We ran HSE06 on a substitutional In impurity at the Cd site (InCd) in rhombohedral ordered CdSe₀.₂S₀.₈ (R3m, no. 160) (on the 3a site, fractional coordinates 0, 0, 0) (remark: further charges may be stable) and found that its transition level above valence band (+1/0) is 1.69 eV and its transition level below conduction band (+1/0) is 0.02 eV.
We ran LDA on tetragonal MnGa₂ (P4/mmm, no. 123) and found that its energy of formation is -0.19 eV per atom.
We ran a Pourbaix diagram (r2SCAN+rVV10, with tabulated energies of ions and oxides) on CaY2O2 (I4/mmm) (pH: 7) and found that its driving force to decompose in water at pH 7 and 1.23 V is 3.07 eV per atom, its share of its atoms other than O and H that dissolve or leave as gas at pH 7 and 1.23 V is 100 % and its volume of the solids with oxygen that it turns into at pH 7 and 1.23 V, over its own is 0.0.
We ran HSE06 on orthorhombic Y₃NS₂ (Immm, no. 71) and found that its theoretical band gap is 0.00 eV.
We ran r²SCAN on the 99Ru Mössbauer spectrum of La8Co2Ru (C2/m) and found that its isomer shift against Ru metal (Ru) is 0.15 mm/s, its quadrupole coupling (Ru) is -0.29 mm/s, its field gradient Vzz (Ru) is -3.76 ×10²¹ V/m² and its field gradient's asymmetry (Ru) is 0.83.
When the orthorhombic Sc₄Bi₃Te(201) surface (Cmmm, no. 65) (Sc₄Bi₃Te-terminated, with Sc₄Bi₃Te beneath) is calculated with r2SCAN+rVV10, the work function is 3.81 eV.
We ran r²SCAN on hexagonal Rh₂Te (P6̄2m, no. 189) and found that its mean Bader charge (Rh) is -0.18 e and its mean Bader charge (Te) is 0.35 e.
When NaCaSnCl3F2 (Cm) is calculated with r²SCAN, the energy of formation is -2.40 eV per atom.
When the tetragonal RhCo(110) surface (P4/mmm, no. 123) (thickness t = 9.2 Å) is calculated with HISS, the theoretical band gap is 0.00 eV.
When electrons in CoAs2 (P21/c) is calculated with r2SCAN+SOC (remark: The undoped crystal's own electrons and holes change the coefficient by 10 μV/K or more up to 10¹⁸ per cm³ at 300 K, up to 10²⁰ at 600 K and up to 10²⁰ at 900 K, and the second set's often at heavier doping and lower temperature too. Those values hang on the gap, and on giving electrons and holes the same relaxation time. r2SCAN usually makes a gap too narrow. HSE06 gives these bands a gap of 0.28 eV), the highest power factor over relaxation time (300 K) is 38 ×10¹⁰ W/(m K² s), the highest power factor over relaxation time (600 K) is 85 ×10¹⁰ W/(m K² s) and the highest power factor over relaxation time (900 K) is 110 ×10¹⁰ W/(m K² s).
We ran PBEsol+D3(BJ) on rhombohedral ordered Cd₀.₂Zn₀.₈O (R3m, no. 160) and found that its volume is 12.4 Å³ per atom.
We ran r2SCAN+rVV10 on Rh4InBi12 (Im-3) and found that its field gradient Vzz (Rh) is -0.34 ×10²¹ V/m², its field gradient's asymmetry (Rh) is 0.00, its field gradient Vzz (In) is 0.00 ×10²¹ V/m², its field gradient Vzz (Bi) is -35.9 ×10²¹ V/m², its field gradient's asymmetry (Bi) is 0.61 and its quadrupole coupling size (Bi) is 366 MHz.
When Nb5Mo4Ni (P4/mmm) is calculated with r²SCAN, the plasma frequency is 4.62 eV, the rms Fermi velocity is 4.17 ×10⁵ m/s, the resistivity times mean free path is 11.3 ×10⁻¹⁶ Ω m², the lowest plasma frequency is 3.72 eV, the highest plasma frequency is 5.01 eV and the resistivity times mean free path along best axis is 9.53 ×10⁻¹⁶ Ω m².
When HfRh3Al2 (P4/mmm) is calculated with r²SCAN, the volume is 14.5 Å³ per atom.
We ran HSE06 on monoclinic AlTe (C2/m, no. 12) and found that its theoretical band gap is 2.15 eV.
When the tetragonal YbSn(101) surface (P4/mmm, no. 123) (YbSn-terminated, with YbSn beneath) is calculated with r²SCAN, the work function is 3.75 eV.
We ran r²SCAN on the monoclinic BaGa₂Si₂O₈(111̄) surface (C2/c, no. 15) (GaSi-terminated, with 2 O beneath) and found that its outer atoms move out from slab middle (Ga) is -0.86 Å and its outer atoms move out from slab middle (Si) is -0.56 Å.
When SnS6 (P-1) is calculated with HSE06, the theoretical band gap is 1.61 eV.
We ran MN15-L on tetragonal ScGaAlN₃ (I4mm, no. 107) (-0.8% strain applied along the [001] axis) and found that its theoretical smallest direct gap is 1.448 eV.
We ran r²SCAN on the (010) surface of Ba7In3O2 (Cmmm) (remark: on the Ba2O side of (010), N next to Ba, H to Ba and O) and found that its barrier to splitting adsorbed NH3 in r2SCAN is 0.27 eV and its transition-state energy for splitting NH3 in r2SCAN is -0.173 eV.
We ran r2SCAN+SOC on pyrite-type RuSe₂ (remark: The undoped crystal's own electrons and holes change the coefficient by 10 μV/K or more up to 10¹⁹ per cm³ at 600 K and up to 10²⁰ at 900 K, and the second set's often at heavier doping and lower temperature too. Those values, of which some even have their sign reversed, hang on the gap, and on giving electrons and holes the same relaxation time. r2SCAN usually makes a gap too narrow. HSE06 gives these bands a gap of 1.24 eV) and found that its undoped Seebeck coefficient with scattering by density of states (300 K) is -781 μV/K, its undoped Seebeck coefficient with scattering by density of states (600 K) is -357 μV/K and its undoped Seebeck coefficient with scattering by density of states (900 K) is -224 μV/K.
When monoclinic Ca₃CoIrO₆ (C2/c, no. 15) is calculated with HSE06, the theoretical least direct gap is 1.71 eV.
We ran r2SCAN+rVV10 shifted to the HSE06 gap on HgCd3Br8 (R-3m) and found that its onset of direct absorption at 1 per μm is 3.46 eV, its theoretical onset above band gap is 0.53 eV, its onset of direct absorption at 10 per μm is 4.52 eV, its direct absorption at 589 nm is 0.00 per μm and its efficiency of an ideal solar cell 0.5 μm thick by direct absorption is 1.4 %.
We ran r²SCAN on hexagonal InAs (P6̄m2, no. 187) and found that its density is 6.983 g/cm³ and its mean distance from the As site to its 12 nearest neighbours is 3.175 Å. As measured, InAs (zincblende, F-43m) has a density of 5.667 g/cm³.